Calculated properties

With r2SCAN, we obtain for C14 MgCo2 a total magnetic moment per atom of 1.1 μB/atom.
Calculations on cubic perovskite strontium ferrate(IV) (Pm-3m) with r2SCAN+rVV10 yield a total magnetic moment per atom of 0.8 μB/atom. In the lab, it shows a saturation moment per atom of 0.7 μB (in a saturating field, 4 K, pulsed-field magnetization along [111]).
With r2SCAN, we obtain for Nb5Se2S2 (C2/m) a total magnetic moment per atom of 0.0 μB/atom.
Calculations on magnesiochromite (magnesium chromite) with BLYP (remark: in its own antiferromagnetic order) yield a total magnetic moment per atom of 0.0 μB/atom.
Calculations on Hf3Ni4As4 (Immm) with r2SCAN+rVV10 yield a total magnetic moment per atom of 0.0 μB/atom.
With r2SCAN, we obtain for CrMnB (Fddd) a total magnetic moment per atom of 0.0 μB/atom.
With r2SCAN, we obtain for RuAsSe (P21/c) a total magnetic moment per atom of 0.0 μB/atom.
Calculations on Cs2AgZnF6 (I4/mmm) with r2SCAN yield a total magnetic moment per atom of 0.0 μB/atom.
With r2SCAN+rVV10, we obtain for C22H28CuN2O10 (P-1) a total magnetic moment per atom of 0.0 μB/atom.
Calculations on Ni3SiO5 (P21/m) with r2SCAN+U yield a total magnetic moment per atom of 0.1 μB/atom.
With r2SCAN, we obtain for AgIn3 (R-3m) a total magnetic moment per atom of 0.0 μB/atom.
Calculations on MnAl2Te4 (Pnma) with r2SCAN+rVV10 yield a total magnetic moment per atom of 0.0 μB/atom.
Calculations on Mn2Au3Sb3 (Imm2) with r2SCAN+rVV10 yield a total magnetic moment per atom of 1.1 μB/atom.
With r2SCAN, we obtain for Fe4Pd15Cu (P4/mmm) a total magnetic moment per atom of 0.9 μB/atom.
Calculations on YTiAg4 (Cmmm) with SCAN yield a total magnetic moment per atom of 0.2 μB/atom.
Calculations on CaBe(CO3)2 (C2) with HSEsol yield a total magnetic moment per atom of 0.0 μB/atom.